DFT results

[HSE06] CsRb2LaCl6 [#146]: calculated direct gap Eg^dir = 6.63 eV, calculated Eg (with SOC) = 6.45 eV
[HSE06] Li2Ba3Zr(PO4)4 [P3]: calculated direct gap Eg^dir = 5.25 eV
[HSE06] Mg4SnS6 [#9]: calculated direct gap Eg^dir = 3.45 eV, calculated Eg (with SOC) = 3.43 eV, calculated direct band gap with SOC = 3.44 eV
[HSE06] Rb3Ce2TbS6 [#12] (remark: 4f levels left out): calculated direct gap Eg^dir = 2.96 eV
[HSE06] RbBa2SbO5 [Immm]: calculated direct gap Eg^dir = 4.27 eV, calculated Eg (with SOC) = 4.22 eV, calculated direct band gap with SOC = 4.27 eV
[HSE06] M-YNbO4: calculated direct gap Eg^dir = 5.38 eV; vs observed: band gap 4.4 eV (transmittance)
[HSE06] Na(NO3)2(O2) [#2]: calculated direct gap Eg^dir = 0.77 eV
[HSE06] HfAs2S2 [#166]: calculated direct gap Eg^dir = 1.21 eV
[HSE06] Ca2SCl2 [P-3m1]: calculated direct gap Eg^dir = 5.40 eV
[HSE06] Mg2SiTe4 [#62]: calculated direct gap Eg^dir = 1.61 eV, calculated Eg (with SOC) = 1.47 eV, calculated direct band gap with SOC = 1.47 eV
[r2SCAN] Na3Sc2TcO6 [#12]: calculated direct gap Eg^dir = 0.81 eV
[HSE06] Tc3Se4I [#14]: calculated direct gap Eg^dir = 1.45 eV, calculated Eg (with SOC) = 1.27 eV, calculated direct band gap with SOC = 1.27 eV
[HSE06] SrAlSiN3 [#9]: calculated direct gap Eg^dir = 4.73 eV, calculated Eg (with SOC) = 4.60 eV
[r2SCAN] Th3AsN3 [#148]: calculated direct gap Eg^dir = 0.69 eV, calculated Eg (with SOC) = 0.63 eV
[HSE06] Rb2KHgF5 [#71]: calculated direct gap Eg^dir = 4.58 eV, calculated Eg (with SOC) = 3.98 eV, calculated direct band gap with SOC = 4.49 eV
[HSE06] LiGaOS [#26]: calculated direct gap Eg^dir = 4.64 eV, calculated Eg (with SOC) = 4.37 eV
[HSE06] Na2CdSe2 [#72]: calculated direct gap Eg^dir = 2.21 eV, calculated Eg (with SOC) = 2.12 eV
[HSE06] CaV4O8 [Cm]: calculated direct gap Eg^dir = 1.45 eV
[HSE06] SrAl2GeO6 [#15]: calculated direct gap Eg^dir = 5.95 eV, calculated Eg (with SOC) = 5.61 eV
[HSE06] C19H14F3N3 [#2]: calculated direct gap Eg^dir = 2.89 eV, calculated Eg (with SOC) = 2.84 eV
[HSE06] KCaIBr2 [#63]: calculated direct gap Eg^dir = 4.85 eV, calculated Eg (with SOC) = 4.70 eV, calculated direct band gap with SOC = 4.70 eV
[HSE06] Tl3NdBi2S6 [C2/m] (remark: 4f levels left out): calculated direct gap Eg^dir = 1.95 eV
[r2SCAN] KDyO2 [#166] (remark: 4f levels left out): calculated direct gap Eg^dir = 4.72 eV
[GW (G0W0@r²SCAN)] Ba2SrO3 [#164]: calculated direct gap Eg^dir = 4.33 eV, quasiparticle renormalization factor Z at the VBM = 0.76, Z factor at the conduction band edge = 0.84, calculated Eg (with SOC) = 4.29 eV, calculated direct band gap with SOC = 4.29 eV